Calculated properties

Formula & Space group & System & experimental value & Method & Remark & Net moment [μB per atom] \\
\hline
TiNbPt2 & P4/mmm & - & - & r2SCAN & - & 0.00 \\
GdSb2O4I & P4/mmm & - & - & r2SCAN & - & 0.00 \\
Cu3PO4 & Pmn21 & - & - & r2SCAN+U+rVV10 & - & 0.00 \\
joegoldsteinite (MnCr2S4) & - & - & saturation moment per atom = 0.1857 μB (powder, 4.2 K, magnetisation) & r2SCAN+rVV10 & - & 0.86 \\
Zn2Sn2Sb3P & C2 & - & - & r2SCAN+rVV10 & - & 0.00 \\
EuZn5 & P6/mmm & - & - & r2SCAN & - & 0.00 \\
TmPt4 & Imma & - & - & r2SCAN & 4f moments left out & 0.00 \\
NbMoCo6 & P-6m2 & - & - & r2SCAN & - & 0.36 \\
Pt2Te & P63/mmc & - & - & r2SCAN+rVV10 & - & 0.00 \\
FeVO4 & F222 & - & - & r2SCAN+rVV10 & - & 0.00 \\
YMn2Ga2C & P4/mmm & ε = -3% along [100], all other strain components zero & - & HSE06 & - & 0.95 \\
BaTi5N6 & P4/nmm & - & - & r2SCAN & - & 0.00 \\